DFT results

Ca3In2N4 in C2/m
functional: r²SCAN
electronic part of the relative permittivity (ε_el): 6.64
frequency of the lowest Γ-point optical mode: 92 cm^-1
highest zone-centre vibrational frequency including the LO shift: 586 cm^-1
average polar-mode frequency ⟨ω⟩: 193 cm^-1

Cd2La in P6/mmm, No. 191
functional: r2SCAN with the coupling to phonons
electronic heat capacity coefficient γ_el (r2SCAN functional): 9.93 mJ/(mol K²)

TiCrSbO6 in P42nm, No. 102
functional: r²SCAN
ΔH_f: -2.4 eV/atom

TiCa2S4 in Cmm2, No. 35
functional: r²SCAN
volume: 24 Å3/atom

MoRbO3F in P1, No. 1
functional: r²SCAN
volume: 17 Å3/atom

CrAlO3 in R-3, No. 148
functional: r2SCAN+U
crystallographic density D_x: 4.63 g cm⁻³

Be2BaCl6 in C2, No. 5
functional: r2SCAN+rVV10
net spin moment: 0.0 μB per atom

Ag3BO3-II in R-3c, No. 167
functional: HSE
computed E_g (direct): 1.84 eV

wurtzite HgS
functional: GGA-PBEsol
remark: without LO-TO splitting
ω_max(Γ): 284 cm^-1
experiment: HgS (P3121): highest zone-centre phonon = 342 cm⁻¹ (Raman and infrared spectroscopy)

Pd3Lu2Li in P4/mmm, No. 123, wavelength: 633, thickness: 10
functional: GGA-PBEsol
minimum ħω_p over polarizations: 4.93 eV
reflectivity R(λ = 633 nm): 58 %
plasmonic FOM (−Re ε/Im ε) at 633 nm: 0.58
L* value: 77
CIELAB a*: 2
b*: 9

VTaHfC2 in R3m, No. 160, on the lattice of TiTaVC2
functional: GGA-PBEsol
average nearest-neighbor distance: 2.102 Å
⟨d⟩ from the Hf site to its 3 NNs: 2.158 Å

AlPO4 in I-4, No. 82, germanium atom occupying an aluminum lattice site (Ge_Al), 1 in 5
functional: r2SCANh
computed maximum gap around the Fermi energy: 3.679 eV
computed E_LUMO − E_HOMO: 1.625 eV
total magnetic moment per cell: 1 μB
maximum spin magnetic moment on a single atom: 0.189 μB
experiment: undoped AlPO4 (phase not stated): optical gap = 8.1 eV

V2Cr3KS8 in C2/m, No. 12
functional: r²SCAN
remark: the magnetic order is undecided
maximum local magnetic moment: 2.76 μB
net magnetization: 0.31 T
absolute value of the spin polarization at E_F: 100 %
energy change from FM to the most stable non-FM ordering: -21 meV per magnetic atom

LiOCN in I-4, No. 82
functional: r²SCAN
volume: 12 Å3/atom

AcBaTe2 in R-3m, No. 166
functional: r2SCAN+rVV10
minimum ħω_p over polarizations: 3.56 eV
flat-surface solar absorptance: 61 %
plasmonic FOM (−Re ε/Im ε) at 800 nm: 0.45

PdBrCl in P3m1, No. 156
functional: HSE
computed E_g (direct): 2.40 eV

RhCuTl2Cl6 in I4/m, No. 87
functional: r²SCAN
net spin moment: 0.0 μB per atom

Fe3SbAs2O12 in P21/c, No. 14
functional: r2SCAN+U
crystallographic density D_x: 5.68 g cm⁻³
decomposition energy ΔE_d (compound minus competing phases): 28 meV atom⁻¹

chalcopyrite CdSiAs2
functional: r2SCANh
ΔH_f: -0.2 eV/atom
experiment: formation enthalpy = -0.193 eV/atom

BiRhO3 in Pnma
functional: r²SCAN
mean refractive index change per unit pressure: -7.53 10⁻³ per GPa
maximum stress-optic coefficient: 36.73 per TPa
max. AOFM for longitudinal acoustic waves: 64.93 10⁻¹⁵ s³/kg
highest value of the Brillouin figure n⁷p²/(ρv): 689.3 10⁻⁹ m² s/kg

Mo3Ta in Cmmm, No. 65
functional: r²SCAN
DOS within ~0.2 eV of E_F: 0.440 states/eV per atom
mean Fermi speed: 7.305 10⁵ m/s
Drude plasma energy ħω_p averaged over directions: 7.033 eV
directionally averaged resistivity–mean free path product: 9.046 10⁻¹⁶ Ω m²

HgTh in P4/mmm, No. 123
functional: isotropic Eliashberg theory in PBEsol
superconducting T_c within the isotropic approximation to Eliashberg theory: 0.4 K

SnPt2Sb in P-6m2, No. 187
functional: r²SCAN
crystallographic density D_x: 12.74 g cm⁻³
decomposition energy ΔE_d (compound minus competing phases): -1 meV atom⁻¹
E_coh: 4.82 eV/atom
D(E_F): 0.36 per eV per atom

NiMoAs2 in P63/mmc, No. 194, no spin
functional: r²SCAN
crystallographic density D_x: 8.34 g cm⁻³
E_coh: 4.32 eV/atom
D(E_F): 0.324 per eV per atom

Sn3PbO4 in P4/nmm, No. 129
functional: r²SCAN
net spin moment: 0.0 μB per atom

Al6Rh4Y in P-6m2, No. 187
functional: r²SCAN
ΔH_f: -0.9 eV/atom

NaCl-type BiHo, +3% shear strain between [110] and [001]
functional: GGA-PBEsol
average nearest-neighbor distance: 3.140 Å
minimum first-shell distance around Bi: 3.140 Å
maximum first-shell bond length around bismuth: 3.140 Å

Cu3PS4 in Pmn21, No. 31
functional: SevenNet-l3i5+D3(BJ) (machine-learned potential)
volume: 17 Å3/atom
experiment: volume = 17.52 Å³/atom (diffraction)

SnAu2Y2 in P42/mnm, No. 136
functional: r²SCAN
crystallographic density D_x: 9.82 g cm⁻³
decomposition energy ΔE_d (compound minus competing phases): 40 meV atom⁻¹
E_coh: 4.59 eV/atom
D(E_F): 0.33 per eV per atom

Be2ZrScC2 in P-6m2, No. 187
functional: r²SCAN
r2SCAN square-wire resistivity ρ (w = 8 nm, T = 300 K): 24.3 μΩ-cm

CuNbTe2 in P21/m
functional: r2SCAN+rVV10
crystallographic density D_x: 7.67 g cm⁻³
decomposition energy ΔE_d (compound minus competing phases): 4 meV atom⁻¹
E_coh: 4.38 eV/atom
D(E_F): 0.32 per eV per atom

Hg3TeI4 in R3m, No. 160
functional: GGA-PBE
crystallographic density D_x: 4.01 g cm⁻³
decomposition energy ΔE_d (compound minus competing phases): 69 meV atom⁻¹
E_coh: 1.24 eV/atom
experiment: Hg3TeI4 (cubic, F-43m): density = 7.03 g/cm³ (experimental; cell contents Hg2.48Te0.8I3.20)